Crystal, Symmetry, Method, Result, experimental value
RbTaF6, P42/mcm, r2SCAN, crystal density 4.28 g/cm3; energy above the convex hull of competing phases 10 meV atom⁻¹; cohesion energy 5.26 eV atom⁻¹, -
Pt₂B, "P6₃/mmc, hexagonal", r2SCAN, atomic volume 12.8 Å³/atom, -
wurtzite CdS, -, PBEsol, G_Hill 17.32 GPa; Young's modulus (Voigt–Reuss–Hill average) 47.51 GPa; elastic tensor component C11 86.01 GPa; elastic tensor component C12 52.70 GPa; elastic tensor component C13 45.39 GPa, "shear modulus 15 GPa (hexagonal, polycrystal, 293 K), Young's modulus 45 GPa, C11 90.7 GPa, C12 53.3 GPa (wurtzite), C13 47.9 GPa (hexagonal, single crystal, 293 K, ultrasonic)"
Ba₂BH₄Br₃, "R3m, rhombohedral", r2SCAN+rVV10, magnetic moment 0.00 μ_B/atom, -